Calculated properties

Na2SrZn2S4 (C2/m) | r2SCAN meta-GGA | volume 24 Å³/atom
BiCl₆In₂Rb (R3, #146) | HSE06 hybrid DFT | volume 37 Å³/atom
C₁₄H₁₂Cl₆Si₂ (P1̄, #2), +1% biaxial strain in the (001) plane | HSE06+D3 | volume 14 Å³/atom; vs expt.: unstrained C14H12Cl6Si2 (P-1): volume = 13.78 Å³/atom (293 K, diffraction)
FeNi4Ga (C2/m) | r2SCAN meta-GGA | volume 11 Å³/atom